With r2SCAN+U, we obtain for TaCr2LaBa2O8 in No. 123 a size of the La NMR quadrupolar coupling CQ of 18.6 MHz, a highest ν_NQR(La) of 3.98 MHz, an electric field gradient Vzz at Cr of 2.01 ×10²¹ V/m², a (Vxx − Vyy)/Vzz at the Cr site of 0.00, a size of the Cr NMR quadrupolar coupling CQ of 7.28 MHz and a highest ν_NQR(Cr) of 3.64 MHz.
Calculations on the barium copper sulfide Ba2CuS3 in No. 71 with r2SCAN meta-GGA yield a cell volume per atom of 27.2 A^3/atom.
With HSE06 hybrid DFT, we obtain for A15 niobium-germanium in No. 223 a calculated electronic band gap of 0.00 eV. Experimentally, it has a band gap of 0 eV (a metal, no gap).
Calculations on intermetallic Rb3AlBi2 in No. 72 with HSE06 hybrid DFT yield a calculated Eg^dir of 0.62 eV, a calculated E_gap with SO coupling of 0.28 eV and a calculated minimum vertical band gap in the presence of SOC of 0.28 eV.
With r2SCAN meta-GGA, we obtain for intermetallic Ca2Cu3Ga6 in No. 167 a spectral bandwidth of optical hyperbolicity of 0.00 eV, a C* (CIE L*C*h) of 2, a lightness in CIE L*a*b* colour space of 84, an a* (redness/greenness) of 0.00, a b* (yellowness/blueness) of -2 and a lowest principal plasma energy of 3.03 eV.
With r2SCAN+rVV10, we obtain for amorphous In2O3–ZnO–Ga2O3 (27.9 mol% In2O3, 52.9 mol% ZnO, 19.1 mol% Ga2O3) (remark: a learned potential made the glass) a Cahill–Pohl κ_min at 300 K of 0.95 W/m·K, a Cahill minimum lattice thermal conductivity κ_min at high temperature of 1.1 W/m·K, a longitudinal wave velocity of 5.14 km s⁻¹ and a vT of 2.60 km s⁻¹.
With r2SCAN meta-GGA, we obtain for intermetallic Ti3Sn in No. 221 a compression modulus of 109 GPa.
With SevenNet-0 (machine-learned potential), we obtain for intermetallic Eu2Zn7Al in No. 115 a cell volume per atom of 19.7 A^3/atom.